Calculated properties

Ba2SrNBi (space group P2/m, No. 10), Sn_{Bi}, 1 out of 6; DFT (r2SCAN); a: 5.294 Å; length of lattice vector b: 5.508 Å; c lattice constant: 5.534 Å; average distance from the dopant site to its 12 nearest neighbors: 3.814 Å; relative variation of the volume per atom: -0.159 %
TiMoSTe3 (space group P3m1, No. 156); r2SCAN+rVV10; a: 3.543 Å; c lattice constant: 13.62 Å
Au3Cu13 (space group Amm2, No. 38), Ga_{Au} (next to 2 Au and 10 Cu), 1 out of 6; DFT (r2SCAN); a: 7.325 Å; length of lattice vector b: 7.370 Å; c lattice constant: 7.453 Å; average distance from the dopant site to its 12 nearest neighbors: 2.610 Å; relative variation of the volume per atom: -0.909 %
γ-CuBr; vdW-DF3-opt2; a: 5.661 Å [measured: a = 5.691 Å (sphalerite, 298 K)]
TaV2Ga (space group P4/mmm, No. 123), Pb_{Ga}, 1 out of 8; DFT (r2SCAN); a: 3.222 Å; c lattice constant: 5.793 Å; average distance from the dopant site to its 14 nearest neighbors: 2.911 Å; relative variation of the volume per atom: 1.946 %
InS (space group Pnnm); DFT (r2SCAN); a: 4.701 Å; length of lattice vector b: 10.67 Å; c lattice constant: 3.964 Å; calculated density: 4.908 g/cm³; avg. NN distance rNN: 2.525 Å [measured: a = 4.451, b = 10.65, c = 3.946 Å (orthorhombic, single crystal, 275 K, single-crystal X-ray diffraction, on the paper's own axes), density = 5.18 g/cm³]
SrFeSn3 (space group Fmm2, No. 42); DFT (PBEsol); a: 6.721 Å; length of lattice vector b: 6.725 Å; c lattice constant: 10.74 Å; calculated density: 6.836 g/cm³; avg. NN distance rNN: 2.671 Å; average distance from Fe to its 5 nearest neighbors: 2.509 Å
CoN (space group F-43m, No. 216); DFT (r2SCAN); a: 4.214 Å; calculated density: 6.473 g/cm³; avg. NN distance rNN: 1.825 Å; shortest bond length from N to its first coordination sphere: 1.825 Å; maximum first-shell bond length around nitrogen: 1.825 Å [measured: a = 4.28 Å (zinc blende)]
MgPb2S2Se (space group P3m1, No. 156); hybrid DFT (HSE06); a: 4.080 Å; c lattice constant: 10.18 Å; calculated density: 6.579 g/cm³; avg. NN distance rNN: 2.836 Å; minimum interatomic distance: 2.688 Å
Mg2Ta2O7 (space group C2/m, No. 12), -1% axial strain in the [100] direction; DFT (r2SCAN); a: 6.487 Å; length of lattice vector b: 8.809 Å; c lattice constant: 5.306 Å; calculated density: 5.834 g/cm³; avg. NN distance rNN: 1.895 Å; shortest bond length from Mg to its first coordination sphere: 2.007 Å
Pd7Cu2 (space group C2/m, No. 12); DFT (r2SCAN); a: 11.58 Å; length of lattice vector b: 3.841 Å; c lattice constant: 6.065 Å; calculated density: 11.31 g/cm³; avg. NN distance rNN: 2.658 Å; interaxial angle β in the conventional cell: 108.4 deg
Sc8Si3Te4Se (space group R-3m); DFT (r2SCAN); a: 7.986 Å; c lattice constant: 20.03 Å